Ba8AgN2 in C2/m / r²SCAN+rVV10 (remark: metallic, and in good metals electrons carry most of the heat) / B/G ratio 2.32 / longitudinal sound velocity 1.80 km/s / transverse sound velocity 0.94 km/s / Debye velocity 1.06 km/s / Debye temperature θ$_D$ 84 K / minimum lattice thermal conductivity 0.15 W/(m K)
Sb$_2$Te$_3$ (diantimony tritelluride) in C2/m / r²SCAN+rVV10 / B/G ratio 2.10 / longitudinal sound velocity 2.39 km/s / transverse sound velocity 1.29 km/s / Debye velocity 1.44 km/s / Debye temperature θ$_D$ 133 K / minimum lattice thermal conductivity 0.27 W/(m K) [experiment: Sb2Te3 (R-3m): longitudinal speed of sound = 2.95 km/s (polycrystal, 300 K, resonant ultrasound), transverse speed of sound = 1.75 km/s (polycrystal, 300 K, resonant ultrasound), mean speed of sound = 1.85 km/s (powder, 20 K, Debye average from the Debye level in nuclear inelastic scattering), Debye temperature = 160 K (approximate value)]
Y3Ir2Zn9 in Immm / r²SCAN (remark: metallic, and in good metals electrons carry most of the heat) / B/G ratio 2.51 / longitudinal sound velocity 4.26 km/s / transverse sound velocity 2.18 km/s / Debye velocity 2.44 km/s / Debye temperature θ$_D$ 281 K / minimum lattice thermal conductivity 0.72 W/(m K)
intermetallic Zr$_6$NbBi$_2$ in P$\bar{6}$2m / r²SCAN (remark: metallic, and in good metals electrons carry most of the heat) / B/G ratio 3.60 / longitudinal sound velocity 4.06 km/s / transverse sound velocity 1.83 km/s / Debye velocity 2.06 km/s / Debye temperature θ$_D$ 215 K / minimum lattice thermal conductivity 0.53 W/(m K)
C$_8$H$_7$KO$_2$Se in P2$_1$/c / r²SCAN+rVV10 / B/G ratio 1.99 / longitudinal sound velocity 3.47 km/s / transverse sound velocity 1.90 km/s / Debye velocity 2.12 km/s / Debye temperature θ$_D$ 281 K / minimum lattice thermal conductivity 0.80 W/(m K)
intermetallic Ti$_5$RuRh$_4$ in P4/mmm / r²SCAN (remark: metallic, and in good metals electrons carry most of the heat) / B/G ratio 5.14 / longitudinal sound velocity 5.57 km/s / transverse sound velocity 2.19 km/s / Debye velocity 2.48 km/s / Debye temperature θ$_D$ 302 K / minimum lattice thermal conductivity 0.92 W/(m K)
Hf4SnC3 in P63/mmc / r²SCAN (remark: metallic, and in good metals electrons carry most of the heat) / B/G ratio 1.39 / longitudinal sound velocity 5.46 km/s / transverse sound velocity 3.31 km/s / Debye velocity 3.66 km/s / Debye temperature θ$_D$ 442 K / minimum lattice thermal conductivity 1.1 W/(m K)
brookite TiO2 in Pbca / r²SCAN / B/G ratio 2.41 / longitudinal sound velocity 9.02 km/s / transverse sound velocity 4.66 km/s / Debye velocity 5.22 km/s / Debye temperature θ$_D$ 705 K / minimum lattice thermal conductivity 2.1 W/(m K) [experiment: TiO2 (P42/mnm): longitudinal speed of sound = 9.26 km/s (Voigt-Reuss-Hill average of measured elastic constants); TiO2 (rutile, P42/mnm): transverse speed of sound = 5.04 km/s (isotropic polycrystalline average), Debye temperature = 781 K (from elastic constants, averaged acoustic velocities)]
Sc1 Se3 Si1 in R$\bar{3}$ / r²SCAN+rVV10 / B/G ratio 1.59 / longitudinal sound velocity 3.75 km/s / transverse sound velocity 2.19 km/s / Debye velocity 2.43 km/s / Debye temperature θ$_D$ 250 K / minimum lattice thermal conductivity 0.54 W/(m K)
LaNiIr2 in R-3m / r²SCAN (remark: metallic, and in good metals electrons carry most of the heat) / B/G ratio 2.84 / longitudinal sound velocity 4.41 km/s / transverse sound velocity 2.16 km/s / Debye velocity 2.42 km/s / Debye temperature θ$_D$ 279 K / minimum lattice thermal conductivity 0.73 W/(m K)
As2 Si1 Te4 in R$\bar{3}$m / r²SCAN+rVV10 / B/G ratio 1.36 / longitudinal sound velocity 3.61 km/s / transverse sound velocity 2.20 km/s / Debye velocity 2.43 km/s / Debye temperature θ$_D$ 242 K / minimum lattice thermal conductivity 0.50 W/(m K)
Eu2Rh5B4 in Fmmm / r²SCAN (remark: metallic, and in good metals electrons carry most of the heat) / B/G ratio 1.89 / longitudinal sound velocity 5.67 km/s / transverse sound velocity 3.16 km/s / Debye velocity 3.51 km/s / Debye temperature θ$_D$ 435 K / minimum lattice thermal conductivity 1.2 W/(m K)
yttrium iridium platinum silicide (Y$_2$IrPtSi$_4$) in Amm2 / r²SCAN (remark: metallic, and in good metals electrons carry most of the heat) / B/G ratio 2.56 / longitudinal sound velocity 5.21 km/s / transverse sound velocity 2.64 km/s / Debye velocity 2.96 km/s / Debye temperature θ$_D$ 336 K / minimum lattice thermal conductivity 0.85 W/(m K)
intermetallic V$_7$Au in I4/mmm / r²SCAN (remark: metallic, and in good metals electrons carry most of the heat) / B/G ratio 2.51 / longitudinal sound velocity 5.66 km/s / transverse sound velocity 2.89 km/s / Debye velocity 3.23 km/s / Debye temperature θ$_D$ 403 K / minimum lattice thermal conductivity 1.1 W/(m K)
intermetallic Mg$_8$Al$_3$ in P$\bar{1}$ / r²SCAN (remark: metallic, and in good metals electrons carry most of the heat) / B/G ratio 2.22 / longitudinal sound velocity 6.16 km/s / transverse sound velocity 3.27 km/s / Debye velocity 3.65 km/s / Debye temperature θ$_D$ 393 K / minimum lattice thermal conductivity 0.92 W/(m K)
Ba1 Bi1 I1 O6 in P312 / r²SCAN / B/G ratio 3.28 / longitudinal sound velocity 4.12 km/s / transverse sound velocity 1.92 km/s / Debye velocity 2.16 km/s / Debye temperature θ$_D$ 248 K / minimum lattice thermal conductivity 0.66 W/(m K)